Simulation summary

r2SCAN gives Sr2SnTe3Se in Ama2 a lowest zone-centre optic mode frequency (negative when imaginary) of 33.98 1/cm.
r2SCAN+rVV10 predicts that monoclinic Rb8O2Cl3 in C2/m has a formation energy of -1.50 eV per atom.
r2SCAN gives trigonal Ti3NbGe2C2 in P3m1 an elastic stiffness constant C11 of 283 GPa, an elastic stiffness constant C12 of 125 GPa, an elastic stiffness constant C13 of 113 GPa, an elastic stiffness constant C33 of 320 GPa, an elastic stiffness constant C44 of 135 GPa and an elastic stiffness constant C14 of -3.7 GPa.
r2SCAN predicts that monoclinic Ba8PdAg2Au in P2/m has a plasma frequency of 1.99 eV, a √⟨v_F²⟩ of 2.91 ×10⁵ m/s, a ρλ of 39.7 ×10⁻¹⁶ Ω m², a min. plasma freq. of 1.64 eV, a largest principal plasma frequency of 2.26 eV and a resistivity–mean free path product along the best axis of 30.8 ×10⁻¹⁶ Ω m².
PBEsol predicts that trigonal Zn2Hg4Se5Te in P3m1 has a lowest zone-centre optic mode frequency (negative when imaginary) of 16.95 1/cm.
BEEF-vdW gives L12 Ni3Si (+6.75% shear, axes [110] and [001]) (remark: without LO-TO splitting) a highest phonon wavenumber at q = 0 (without LO–TO splitting) of 339 1/cm.
Experiment gives BaSnO3 (Pm-3m) a volume of 13.87 Å³/atom (diffraction). PBE gives cubic BaSnO3 in Pm-3m a cell volume per atom of 14.6 Å3/atom.
r2SCAN predicts that Zn3Ga3Al in P63/m has a formation energy of 0.13 eV per atom.
r2SCAN+rVV10 gives rhombohedral NaAc2PaSe6 in R3 a selenium 4p occupation number per atom of 4.5 and a band center ε_4p − E_VBM of occupied Se states of -1.29 eV.
r2SCAN+rVV10 gives orthorhombic SrCaGe(100) covered by hexagonal Cd(0001) (remark: this method failed a lab check: work of separation) a work of interfacial separation of 1.03 J m-2.
r2SCAN predicts that cubic MoMnRhSi in F-43m has an interband ε2 at 3 eV of 28 and an interband ε2 at 5 eV of 12.
r2SCAN+rVV10 gives triclinic KYGe2Br8 in P-1 an E_above_hull of 57 meV atom⁻¹, a cohesive energy per atom of 3.39 eV per atom and a volumetric mass density of 3.77 g/cm3.
r2SCAN+rVV10 predicts that monoclinic Ba2AcPaAs4 in P2/m has a mean atoms-in-molecules (AIM) charge on Ba of 1.32 e, a mean atoms-in-molecules (AIM) charge on Ac of 1.81 e, a mean atoms-in-molecules (AIM) charge on Pa of 1.93 e and a mean atoms-in-molecules (AIM) charge on As of -1.60 e.
r2SCAN predicts that orthorhombic ScPtCu in Cmcm has a K0 of 149 GPa.
r2SCAN predicts that orthorhombic Co3Ge in Cmcm has a ⟨V_Bader⟩(Co) of 10.8 Å3 and a ⟨V_Bader⟩(Ge) of 12.8 Å3.
r2SCAN with HSE06's shift predicts that amorphous Ti68La32 oxide (remark: a learned potential made the glass) has a theoretical Tauc bandgap Eg of 4.238 eV and a n(633 nm) of 2.270.
r2SCAN+rVV10 predicts that Pm-3m YMg(111) on P-3c1 Mg4Ta2O9(0001) has a minimum interfacial distance of 2.43 Å and a dipole-induced potential shift at the interface of 1.40 eV.
PBEsol gives Ge2Sn4SiC in Amm2 (-1.6% uniaxial strain along [100]) a cell volume per atom of 24.6 Å3/atom.
vdW-DF3-opt2 gives tetragonal PbCl2F in I4/mmm (remark: doubtful: it includes the strain energy of another functional's geometry) an energy of mixing ΔE_mix (reference states: PbF3 and PbCl3, both in space group Fm-3m) of -11.60 meV atom⁻¹.
r2SCAN predicts that tetragonal Sc5CoRu4 in P4/mmm has a saturation magnetisation μ_0M_s of 0.031 T and a spin polarization ratio at the Fermi level of -2 %.
r2SCAN predicts that hexagonal Zr5AlSb3 in P63/mcm has an average on-site harmonic force constant for zirconium of 152 N/m, an average on-site harmonic force constant for aluminum of 155 N/m and an average on-site harmonic force constant for antimony of 145 N/m.
HSE06 predicts that triclinic PtC8H12S4 in P-1 has a theoretical energy gap of 0.67 eV.
r2SCAN+rVV10 predicts that P6/mmm HfB2(10-11) on P6322 BaAl2O4(0001) has a minimum interfacial distance of 2.09 Å and a dipole-induced potential shift at the interface of 0.919 eV.
r2SCAN+rVV10 gives a self-localized electron in triclinic C17H16N2 in P-1 a self-trapping energy EST of 0.16 eV, a trap level below the conduction band edge of 0.41 eV and an energy cost of the lattice distortion of 0.25 eV.